Zr5CuSn3 (P63/mcm)
functional: r²SCAN
cell volume per atom: 21.1 Å³ per atom

Sr2SnTiO6 (No. 87)
functional: GGA-PBEsol
static εr: 30.8

SrTiN2 (No. 129)
functional: r²SCAN+rVV10
net magnetic moment μ: 0.00 Bohr magnetons per atom

CsNbI4Cl2 (C2)
functional: the Bethe-Salpeter equation (on r²SCAN's bands)
lowest singlet exciton binding energy from the Bethe–Salpeter equation: 0.836 eV
energy of the first bright exciton relative to the lowest singlet exciton: 302 meV
exciton singlet–triplet splitting: 354.2 meV

La4As3P (No. 221)
functional: GGA-PBEsol
cell volume per atom: 28.1 Å³ per atom

K3Co4O8 (No. 81)
functional: r²SCAN+U
formation energy: -1.30 eV atom⁻¹

As2SeS2 (Pna21)
functional: r²SCAN+D4
volumetric mass density: 3.78 g cm⁻³

LiBaAs (No. 187)
functional: r²SCAN+rVV10
cell volume per atom: 26.8 Å³ per atom

InS (No. 160), nanosheet, 1-layer slab
functional: PBE+D3(BJ)
remark: doubtful: differences from other cells or methods may come from unequal k-meshes, smearings or other settings
cleavage energy Ecl: 0.30 J/m^2

Rb2ZrF6 (No. 225)
functional: r²SCAN
calculated band gap: 7.87 eV

FrFeF6 (R-3)
functional: r²SCAN+U
volumetric mass density: 4.67 g cm⁻³
decomposition energy ΔEd (compound minus competing phases): -74 meV atom⁻¹

U4ZrC3 (No. 166)
functional: r²SCAN
volumetric mass density: 14.74 g cm⁻³
decomposition energy ΔEd (compound minus competing phases): 3 meV atom⁻¹
cohesive energy: 6.74 eV atom⁻¹
DOS at the Fermi level: 1.37 per eV per atom

Hf2Zr (No. 51)
functional: r²SCAN
formation energy: 0.00 eV atom⁻¹

LuAlB2O6 (No. 15)
functional: GGA-PBE
formation energy: -2.84 eV atom⁻¹

YMgHg2 (No. 225)
functional: r²SCAN
net magnetic moment μ: 0.00 Bohr magnetons per atom

TlCu2Se2 (No. 139)
functional: optB88-vdW
electronic DOS in a window of about ±0.2 eV centered on the Fermi energy: 0.450 states/eV per atom

Si7Ge (No. 215)
functional: PET-OMAD-S (machine-learned potential)
cell volume per atom: 20.3 Å³ per atom

Si (No. 96)
functional: GGA-PBE
volumetric mass density: 2.54 g cm⁻³
decomposition energy ΔEd (compound minus competing phases): 165 meV atom⁻¹
cohesive energy: 4.39 eV atom⁻¹
lab value: Si (Fd-3m): cohesive energy = 446 kJ/mol (0 K); Si (α): density = 2.33 g/cm³ (298 K)

1T-NiTe2 (No. 164), under biaxial strain of -0.75% in the (10-10) plane
functional: DFT-LDA
softest optical mode frequency at q = 0 (negative if unstable): 87.40 1/cm

InAl2NAs2 (No. 119)
functional: PET-OMAD-S (machine-learned potential)
G_VRH: 34.50 GPa
Young's modulus (Voigt–Reuss–Hill average): 91.42 GPa
C11: 145.7 GPa
C12: 62.69 GPa
C13: 71.59 GPa
C33: 95.02 GPa

CsN3 (C2/m), (021) surface
functional: r²SCAN+rVV10
γ_surf: 0.30 J/m^2

ω-Ti, uniaxial [1-100] strain of -0.5%
functional: DFT-LDA
cell volume per atom: 15.8 Å³ per atom
lab value: unstrained Ti (P63/mmc): volume = 17.66 Å³/atom (diffraction)

Ba6CdSn3Nb2O18 (No. 87)
functional: r²SCAN
volumetric mass density: 6.78 g cm⁻³
decomposition energy ΔEd (compound minus competing phases): 21 meV atom⁻¹
cohesive energy: 5.60 eV atom⁻¹

TiVCN (P3m1)
functional: GGA-PBEsol
volumetric mass density: 5.724 g cm⁻³
mean nearest-neighbour (NN) spacing: 2.064 Å
unit cell dimension a: 2.890 Å
length of lattice vector c: 5.008 Å
V-site bond length averaged over the 6 nearest neighbours: 2.057 Å